With r2SCAN+rVV10, we obtain for C16H13NO5S2Se (P21) a mean atomic volume of 10.2 Å³ per atom.
With r2SCAN meta-GGA, we obtain for Y7Zr (Fm-3m, #225) a mean atomic volume of 32.2 Å³ per atom.
With N12, we obtain for Ag4O3 (I4_1/amd, #141) a mean atomic volume of 16.1 Å³ per atom.
With r2SCAN meta-GGA, we obtain for LiSrBi (Pnma, #62) a mean atomic volume of 29.0 Å³ per atom.
Calculations on Pt2NiZn (Pmmm, #47) (spins alternating (010) planes) with r2SCAN meta-GGA yield a mean atomic volume of 13.7 Å³ per atom.
Calculations on Ca2Ir4AlSi3 (P-4m2, #115) with r2SCAN meta-GGA yield a mean atomic volume of 16.9 Å³ per atom.
Calculations on ScZnAlO4 (R3m, #160) with r2SCAN meta-GGA yield a mean atomic volume of 10.8 Å³ per atom.
Calculations on MnZn13 (C2/m) with r2SCAN meta-GGA yield a mean atomic volume of 14.7 Å³ per atom.
Calculations on BiGaO2(CO3) (C2/m, #12) with r2SCAN+rVV10 yield a mean atomic volume of 11.2 Å³ per atom.
With r2SCAN meta-GGA, we obtain for Sc5PtCu2 (I4/mcm) a mean atomic volume of 19.4 Å³ per atom.
Calculations on ZrRhSn (P-62m, #189) with r2SCAN meta-GGA yield a mean atomic volume of 19.0 Å³ per atom.
With DFT-LDA, we obtain for ordered Sr0.5Ca0.5Te (P4/mmm, #123) a mean atomic volume of 32.5 Å³ per atom.
With DFT (PBEsol), we obtain for MoAlF6 (Fm-3m, #225) a mean atomic volume of 14.3 Å³ per atom.
Calculations on Ba2OsN2 (I4/mmm, #139) with DFT (PBEsol) yield a mean atomic volume of 22.0 Å³ per atom.
Calculations on Ge2VBr6 (C2/m) with r2SCAN+U+rVV10 yield a mean atomic volume of 28.2 Å³ per atom.
Calculations on Ca3MgPd4 (P4/mmm, #123) with r2SCAN meta-GGA yield a mean atomic volume of 20.0 Å³ per atom.
With DFT (PBEsol), we obtain for BaZrSb2O8 (P-3m1) a mean atomic volume of 17.8 Å³ per atom.
Calculations on Pt2CuAl (I4/mmm, #139) with GAM yield a mean atomic volume of 14.2 Å³ per atom.
With r2SCAN meta-GGA, we obtain for NdIrGe (Pnma, #62) a mean atomic volume of 20.1 Å³ per atom.
With r2SCAN meta-GGA, we obtain for Ti2Cr (I4/mmm, #139) a mean atomic volume of 16.4 Å³ per atom.
Calculations on BaMg2Sb2 (I4/mmm, #139) with r2SCAN meta-GGA yield a mean atomic volume of 31.0 Å³ per atom. In the lab, BaMg2Sb2 (P-3m1) shows a volume of 31.92 Å³/atom (diffraction).
With HSE06 hybrid DFT, we obtain for Ti6CoBi (Pm-3, #200) (at 6 GPa) a mean atomic volume of 15.7 Å³ per atom.
Calculations on Ta2W2O9 (C2/m, #12) with r2SCAN+U yield a mean atomic volume of 13.8 Å³ per atom.
With DFT (PBEsol), we obtain for Pd2ZrGa (Fm-3m, #225) a mean atomic volume of 16.2 Å³ per atom.
With r2SCAN meta-GGA, we obtain for Th4Pd10In21 (C2/m, #12) a mean atomic volume of 21.5 Å³ per atom.
With PET-OMat-S+D3(BJ) (machine-learned potential), we obtain for ordered In0.5Ga0.5S0.5Te0.5 (P3m1, #156) a mean atomic volume of 27.6 Å³ per atom.
Calculations on CdCON2H4Cl2 (P-1, #2) with r2SCAN+rVV10 yield a mean atomic volume of 12.8 Å³ per atom. Experiment gives CdCON2H4Cl2 (P-1) a volume of 13.31 Å³/atom (diffraction).
With r2SCAN meta-GGA, we obtain for La3Mg2Ga (P-3m1) a mean atomic volume of 29.6 Å³ per atom.
Calculations on V2WO7 (P2_1/c, #14) with r2SCAN+U+rVV10 yield a mean atomic volume of 10.5 Å³ per atom.
Calculations on ordered In0.75Ga0.25As0.5Sb0.5 (P3m1, #156) with MACE-MPA-0 (machine-learned potential) yield a mean atomic volume of 31.5 Å³ per atom.
Calculations on K2Mg2BiSb (P4mm, #99) with r2SCAN+rVV10 yield a mean atomic volume of 32.2 Å³ per atom.
With r2SCAN meta-GGA, we obtain for NaBO2 (R-3c, #167) a mean atomic volume of 10.7 Å³ per atom. As measured, it has a volume of 11.08 Å³/atom (diffraction).